Simulation summary

* layered perovskite Sr₂MoO₄ (I4/mmm, No. 139): r²SCAN atomic volume 14.2 A^3/atom
* Ni₃Sn (P6₃/mmc, No. 194), uniaxially strained by +2.4% along [11̄00]: r²SCAN+SOC atomic volume 12.6 A^3/atom; vs experiment: unstrained Ni3Sn (P63/mmc): volume = 12.89 Å³/atom (diffraction)
* SnGe5C2 (R3m), -0.75% biaxial strain in the (0001) plane: HSE06 atomic volume 18.4 A^3/atom
* Zr2Rh5In (Pbam): r²SCAN atomic volume 16.0 A^3/atom
* NH₄H₂PO₃ (P2₁/c, No. 14): r²SCAN+rVV10 atomic volume 8.4 A^3/atom
* BaSnO3 (C2/c): r²SCAN atomic volume 16.7 A^3/atom; vs experiment: BaSnO3 (Pm-3m): volume = 13.87 Å³/atom (diffraction)
* SrHfCu₄Al₂ (P6̄m2, No. 187): r²SCAN atomic volume 17.7 A^3/atom
* Co₄Ni (Immm, No. 71), -0.8% biaxial strain parallel to (100): PBEsol atomic volume 10.3 A^3/atom
* Ti₃GeO₈ (P2/m, No. 10): r²SCAN atomic volume 10.1 A^3/atom
* Mg2Cd3S3Se2 (R3m), +1.5% biaxial strain in the (0001) plane: r²SCAN atomic volume 26.1 A^3/atom
* NaAc₃Mn₂O₉ (P3̄m1, No. 164): r²SCAN+U atomic volume 12.4 A^3/atom
* CsRb₃Cd₄O₂Te₄ (P1, No. 1): r²SCAN atomic volume 31.9 A^3/atom
* Ba₇SrW₈O₃₂ (I4̄, No. 82): B3LYP atomic volume 17.2 A^3/atom
* ZrTaNbSi₆ (P2, No. 3): PET-OMAD-S (machine-learned potential) atomic volume 14.9 A^3/atom
* TiₓHf₁₋ₓP₂ (x = 0.5) (Pnma, No. 62), random substitutional alloy: r²SCAN atomic volume 15.4 A^3/atom
* YGe₂TaO₈ (I4̄m2, No. 119), uniaxially strained by +3% along [001]: PBEsol atomic volume 12.1 A^3/atom
* HfMoPtS₆ (P3m1, No. 156): rev-vdW-DF2 atomic volume 19.4 A^3/atom
* Sr₂Mg₅Ag₅ (Pmmm, No. 47): r²SCAN atomic volume 23.5 A^3/atom
* MgHfZrAg (P4mm, No. 99): PET-OMat-S (machine-learned potential) atomic volume 21.2 A^3/atom
* CuAgIn₂Se₄ (I4̄, No. 82): r²SCAN+SOC atomic volume 26.2 A^3/atom
* V₂GaSi (P6₃/mmc, No. 194): PET-OMAD-S (machine-learned potential) atomic volume 14.7 A^3/atom
* tin carbide (SnC) (P6₃mc, No. 186), uniaxially strained by +0.8% along [112̄0]: PBEsol atomic volume 15.9 A^3/atom
* K₃Ag₃MgBr₈ (R3̄m, No. 166): r²SCAN+rVV10 atomic volume 29.7 A^3/atom
* LaYRh₂In₄ (C2/m, No. 12): r²SCAN atomic volume 22.5 A^3/atom